DFT results

[PET-OMAD-S (machine-learned potential)] YSc4InN6 (space group C2/m): ΔH_f = -1.6 eV per atom
[r²SCAN+rVV10] Ti2CdC MAX phase: ΔH_f = -0.6 eV per atom
[r²SCAN+rVV10] tetragonal Tl2ScInSe4 (space group I-42m, No. 121): ΔH_f = -1.0 eV per atom
[r²SCAN+U] orthorhombic CsRbVO3 (space group Amm2, No. 38): ΔH_f = -2.2 eV per atom
[r²SCAN+rVV10] cubic Ba3InN (space group Pm-3m, No. 221): ΔH_f = -0.5 eV per atom
[GGA-PBE] trigonal Na2Al2Sb2O7 (space group P321, No. 150): ΔH_f = -2.1 eV per atom
[r²SCAN] tetragonal TaNi6Al (space group P4/mmm, No. 123): ΔH_f = -0.4 eV per atom
[r²SCAN] Tl4BaV2O8 (space group P42/mnm): ΔH_f = -2.1 eV per atom
[GGA-PBEsol] InGaNAs (space group P3m1): ΔH_f = 0.2 eV per atom
[r²SCAN+rVV10] rhombohedral Rb2Zn(SeO3)2 (space group R-3m, No. 166): ΔH_f = -1.5 eV per atom
[MACE-MPA-0+D3(BJ) (machine-learned potential)] Sn2S3Te (space group R-3m): ΔH_f = -0.4 eV per atom
[r²SCAN+rVV10] tetragonal KLiHgS2 (space group I-4m2, No. 119): ΔH_f = -1.0 eV per atom
[r²SCAN+U] monoclinic FeGeO3(OH) (space group Pm, No. 6): ΔH_f = -1.6 eV per atom
[r²SCAN+rVV10] rhombohedral Th3SbO6 (space group R3m, No. 160): ΔH_f = -3.7 eV per atom
[GGA-PBEsol] tetragonal RbMn2AsPo (space group I4mm, No. 107): ΔH_f = -0.2 eV per atom
[r²SCAN] tetragonal GdPd3H (space group P4mm, No. 99): ΔH_f = -0.7 eV per atom
[r²SCAN] triclinic CeLuNp2O6 (space group P1, No. 1): ΔH_f = -3.5 eV per atom
[GGA-PBE] cubic antiperovskite Na3OCl: ΔH_f = -1.5 eV per atom
[GGA-PBE] tetragonal Ag2CuTaSe4 (space group P-42m, No. 111): ΔH_f = -0.5 eV per atom
[r²SCAN] rhombohedral Pd7Be (space group R3, No. 146): ΔH_f = -0.1 eV per atom
[r²SCAN] hexagonal Ba4BeO3Te2 (space group P6_3/mmc, No. 194): ΔH_f = -2.5 eV per atom
[GGA-PBE] chalcostibite CuSbS2: ΔH_f = -0.2 eV per atom [lab value: formation enthalpy = -126.9 kJ/mol (powder, 298 K, EMF with a Cu+ solid electrolyte)]
[r²SCAN+rVV10] Li3AlS3 (space group C2221): ΔH_f = -1.4 eV per atom
[GGA-PBE] tetragonal TiAgCuAl (space group P4mm, No. 99) (remark: doubtful: it includes the strain energy of another functional's geometry): ΔH_f = -0.1 eV per atom
[GGA-PBE] rhombohedral Nb5V8 (space group R3m, No. 160): ΔH_f = 0.0 eV per atom
[GGA-PBEsol] cubic Mg8Pb3Si (space group Pm-3m, No. 221): ΔH_f = -0.1 eV per atom
[r²SCAN] orthorhombic Mg3As2 (space group Pbcn, No. 60): ΔH_f = -0.7 eV per atom [lab value: Mg3As2 (phase not stated): formation enthalpy = -371.5 kJ/mol (298 K)]
[r²SCAN] orthorhombic HgZn3 (space group Cmcm, No. 63): ΔH_f = 0.1 eV per atom
[r²SCAN] tetragonal LiMgPdAs (space group P4/nmm, No. 129), no spin: ΔH_f = -0.5 eV per atom
[r²SCAN+rVV10] orthorhombic TlAgHgTeSe (space group Pnma, No. 62), no spin: ΔH_f = -0.2 eV per atom
[r²SCAN+U] monoclinic Ba2GdMoO6 (space group C2/m, No. 12): ΔH_f = -3.0 eV per atom
[GGA-PBE] monoclinic Cd2ZnHgSe2Te2 (space group Pm, No. 6), 1 + 1 superlattice: ΔH_f = -0.5 eV per atom